DFT results

1. orthorhombic InSn4 (space group Cmmm, No. 65), wavelength: 532, thickness: 10: PBEsol, from the optical spectrum plasma frequency of the Drude term 9.14 eV
2. Zr6Ta4N5 (space group Amm2): r2SCAN V/N 14.7 Å3/atom
3. monoclinic BaNbS2 (space group P2/c, No. 13): r2SCAN magnetic moment per atom 0.00 Bohr magnetons per atom
4. zinc-blende InP, 1 GPa: PBEsol on HSE06 bands + SOC directionally averaged electron mobility at room temperature 3528 cm²/Vs, orientation-averaged mobility of holes at room temperature 177.6 cm²/Vs [experimental value: InP (F-43m) at ambient pressure: hole mobility 150 cm²/(V s) (295 K); InP (cubic, -43m, F-43m): electron mobility 4600 cm²/(V s) (300 K, undoped)]
5. Na2ReO4F (space group P4222): PBE density ρ 2.15 g/cm³, E_compound − E_competing phases 47 meV per atom, cohesive energy per atom 4.99 eV atom⁻¹
6. monoclinic MnTaO3F (space group C2/m, No. 12): r²SCAN+U density ρ 6.85 g/cm³, E_compound − E_competing phases 19 meV per atom
7. La4Si3 (space group I-43d): r2SCAN heat of formation -0.76 eV atom⁻¹
8. orthorhombic Nb2O5 (space group Pbam, No. 55): HSE06 ε_inf 5.62, min. optical phonon freq. (Γ point) -108 1/cm, maximum zone-center phonon frequency with LO-TO splitting 978 1/cm
9. tetragonal HfNi4As2 (space group P42/mnm, No. 136): r2SCAN theoretical E_g 0.00 eV
10. orthorhombic LiZn2BO4 (space group Pmn21, No. 31): DD-r²SCANH with spin-orbit coupling DD-r2SCANH minimum direct gap minus fundamental gap 0.11 eV
11. cubic LuYHg2 (space group Fm-3m, No. 225): PBE V/N 25.2 Å3/atom
12. monoclinic Mg2Zn3O5 (space group Cm, No. 8), substitutional silver impurity at the zinc site (site 3 of 3), 1-in-9 replacement: r2SCAN energy of substitution 4.14 eV
13. trigonal K3V5O14 (space group P31m, No. 157): r²SCAN+U heat of formation -2.41 eV atom⁻¹
14. rock-salt SrSe (space group Fm-3m, No. 225): PBEsol lattice parameter a 6.204 Å, density ρ 4.634 g/cm³, mean nearest-neighbour (NN) spacing 3.102 Å, min. Sr–1NN distance 3.102 Å, longest Sr bond length in the first coordination shell 3.102 Å [experimental value: a = 6.246 Å (rock salt), density 4.54 g/cm³]
15. orthorhombic NaTaO3 (space group Fddd, No. 70): r2SCAN density ρ 6.37 g/cm³, cohesive energy per atom 6.33 eV atom⁻¹ [experimental value: NaTaO3 (perovskite type, Pnma): density 7.119 g/cm³ (X-ray cell volume)]
16. tetragonal Mg2Zn2SSe2Te (space group P-421m, No. 113), 2/2 SL: PBE V/N 25.7 Å3/atom
17. trigonal Ca2N (space group P-3m1, No. 164): PBEsol heat of formation -0.84 eV atom⁻¹
18. rock-salt ZrC (space group Fm-3m), +2.25% biaxial strain in the (001) plane, other dimensions held: PET-OMAD-S (machine-learned potential) strain-induced change in total energy 22.82 meV per atom, half-trace of the in-plane stress tensor (compression negative) 11.73 GPa
19. monoclinic LiPSe2 (space group Cc, No. 9): HSE06 theoretical E_g 1.63 eV
20. tetragonal B2AsSb (space group P-4m2, No. 115): LAK lowest optical-branch frequency at the BZ center (negative for an imaginary mode) 168.6 1/cm
21. cubic Mo3Ag (space group Pm-3m, No. 221): LDA stiffness matrix element C44 171.7 GPa, ν (Hill average) 0.325, polycrystalline longitudinal elastic wave velocity v_l 6.040 km s⁻¹, S-wave velocity of the polycrystalline material 3.075 km s⁻¹, Θ_D (elastic) 415.5 K
22. orthorhombic La4Bi2S9 (space group Pnma, No. 62): r²SCAN+rVV10 min. optical phonon freq. (Γ point) 23 1/cm, maximum zone-center phonon frequency with LO-TO splitting 327 1/cm, average polar-mode frequency ⟨ω⟩ 127 1/cm
23. hexagonal Ba2PtAuSb2 (space group P-6m2, No. 187): PBEsol with the coupling to phonons linear specific heat coefficient 7.71 mJ/(mol K²)
24. tetragonal Sr2NiFeO6 (space group P4/mmm, No. 123): r2SCAN density ρ 5.82 g/cm³, E_compound − E_competing phases 77 meV per atom, cohesive energy per atom 5.04 eV atom⁻¹, Fermi-level density of states 0.28 per eV per atom